According to SCAN+rVV10, trigonal PbMn<sub>2</sub>F<sub>6</sub> (No. 162) (ISPIN = 1) has an atomic volume of 13.4 Å^3/atom.

According to DFT (r2SCAN), trigonal RbAu<sub>3</sub>Se<sub>2</sub> (No. 164) has a lowest zone-center optical phonon frequency (negative if imaginary) of 34.96 1/cm.

According to r2SCAN+rVV10, a statistically disordered mixed crystal of Zr<sub>0.619</sub>Mo<sub>0.381</sub>S<sub>2</sub> (No. 164) has an avg. NN spacing (Zr–S) of 2.55 Å and an avg. NN spacing (Mo–S) of 2.47 Å.

Measurements on BiPO4 (P21/c) find a band gap of 3.87 eV (powder, diffuse reflectance). At the r2SCAN + SOC level, orthorhombic BiPO<sub>4</sub> (No. 31) shows a r²SCAN bandgap including SOC of 2.95 eV.

According to DFT (r2SCAN), monoclinic KSO<sub>2</sub>Cl (No. 4) has a per-atom electron population of the occupied K(3p) states of 6.0, a mean energy of the filled potassium 3p states measured from the valence band edge of -11.22 eV, a per-atom electron population of the occupied S(3p) states of 2.3, a mean energy of the filled sulfur 3p states measured from the valence band edge of -5.15 eV, a per-atom electron population of the occupied Cl(3p) states of 5.6 and a mean energy of the filled chlorine 3p states measured from the valence band edge of -0.88 eV.

According to HSE06 + SOC, free carriers (electrons) in monoclinic RuAsTe (No. 14) has a 900 K Seebeck coefficient when doped to 1e+18 carriers per cubic centimeter of -757 uV/K, a 900 K Seebeck coefficient when doped to 1e+19 carriers per cubic centimeter of -559 uV/K, a 900 K Seebeck coefficient when doped to 1e+20 carriers per cubic centimeter of -363 uV/K and a 900 K Seebeck coefficient when doped to 1e+21 carriers per cubic centimeter of -182 uV/K.

According to DFT (LDA), tetragonal RhCu<sub>2</sub>Al (No. 139) has an enthalpy of formation of -0.33 eV atom⁻¹.

At the DFT (r2SCAN) level, NiAs-type TiS shows a real part of the dielectric function at 633 nm of -4.0 and an Im(ε) at 633 nm of 18.

According to DFT (r2SCAN), the (100) surface of Sr2MgWO6 (Fm-3m) (ending in MgWO4 over Sr2O2, from the bulk band edges) has a CBM depth below vacuum of 2.91 eV.

At the r2SCAN with HSE06 band edges level, Se vacancy in Cu2In2Se3S (C2) (site 4c at 0.25 0.24 0.22, in the growth that favours it most) shows an E<sub>f</sub>(q = 0, E<sub>F</sub> = E<sub>VBM</sub>) of 1.23 eV and an E<sub>f</sub>(q = -1, E<sub>F</sub> = E<sub>VBM</sub>) of 2.60 eV.

According to r2SCAN+rVV10, Fm-3m Ag(111) covered by Cm ScAl<sub>3</sub>N<sub>4</sub>(010) (remark: an idealized interface; this method failed its lab check) has an ion-clamped inverse interfacial capacitance C<sub>i</sub>⁻¹ of -1.1 m²/F and an extra SiO₂-equivalent thickness with electronic screening only of -0.4 Å.

At the DFT (r2SCAN) level, monoclinic CoRh<sub>2</sub>Ir (No. 8) shows an enthalpy of formation of 0.01 eV atom⁻¹.

According to DFT (r2SCAN), orthorhombic Ta<sub>3</sub>RuRh<sub>2</sub> (No. 74) has an average Ta Bader charge of 1.12 e, an average Ru Bader charge of -1.15 e and an average Rh Bader charge of -1.11 e.

At the r2SCAN + SOC level, SnHgCu₂Te₂S₂ (#42) (remark: The undoped crystal's own electrons and holes change the coefficient by 10 μV/K or more up to 10²⁰ per cm³ at 300 K, up to 10²⁰ at 600 K and up to 10²¹ at 900 K, and the second set's often at heavier doping and lower temperature too. Those values, of which some even have their sign reversed, hang on the overlap, and on giving electrons and holes the same relaxation time. r2SCAN can close a real gap. HSE06 gives these bands a gap of 0.23 eV) shows an undoped Seebeck coefficient at 300 K of 6 uV/K, an undoped Seebeck coefficient at 600 K of -4 uV/K and an undoped Seebeck coefficient at 900 K of -12 uV/K.

According to hybrid DFT (HSE06), RbKTi₄(PO₄)₆ (No. 148) has a computed bandgap energy of 4.49 eV.

According to hybrid DFT (HSE06), orthorhombic Mg<sub>3</sub>MoP<sub>4</sub> (No. 31) (uniaxial strain ∥ [100]: -0.5%) has a longest Mg–neighbour distance in the first coordination sphere of 2.590 Å and an average Poisson strain of 0.195 %.

At the DFT (r2SCAN) level, monoclinic Y<sub>3</sub>Cu<sub>3</sub>Si (No. 12) shows a worst-axis ρ<sub>0λ</sub> of 38.8 ×10⁻¹⁶ Ω m².

According to DFT-PBEsol, Mg2Cd4SeSTe4 (C2) has an average distance d<sub>avg</sub> from Se to the 4 nearest atoms of 2.693 Å and an average distance d<sub>avg</sub> from S to the 4 nearest atoms of 2.591 Å.

At the DFT (r2SCAN) level, tetragonal La<sub>2</sub>Rh<sub>2</sub>Zn (No. 127) shows an average La Bader charge of 1.32 e, an average Rh Bader charge of -1.16 e and an average Zn Bader charge of -0.33 e.

According to DFT (r2SCAN), orthorhombic MgCoAs (No. 62) has a worst-axis ρ<sub>0λ</sub> of 79.7 ×10⁻¹⁶ Ω m².

According to DFT (r2SCAN), tetragonal Y<sub>2</sub>NbRh<sub>5</sub>Ga<sub>2</sub> (No. 127) has a reflectance (λ = 450 nm) of 47 %, a reflectance (λ = 550 nm) of 50 %, a reflectance (λ = 633 nm) of 53 % and a reflectance (λ = 650 nm) of 54 %.

When NbGa3 (I4/mmm) is measured, the volume is 15.69 Å³/atom (diffraction). According to DFT (r2SCAN), TiAl3-type NbGa<sub>3</sub> has an atomic volume of 15.7 Å^3/atom.

According to DFT (r2SCAN), orthorhombic LaPt<sub>2</sub>Ge (No. 62) has a real part of the dielectric function at 633 nm of 6.8 and an Im(ε) at 633 nm of 25.

At the r2SCAN+rVV10 with HSE06 band edges level, R-3 La<sub>4</sub>Ti<sub>3</sub>O<sub>12</sub>(0001)/P3<sub>2</sub>21 SiO<sub>2</sub>(10-10) shows a valence band lineup (La<sub>4</sub>Ti<sub>3</sub>O<sub>12</sub> measured from SiO<sub>2</sub>) of 1.68 eV and a conduction band lineup (La<sub>4</sub>Ti<sub>3</sub>O<sub>12</sub> measured from SiO<sub>2</sub>) of -1.69 eV.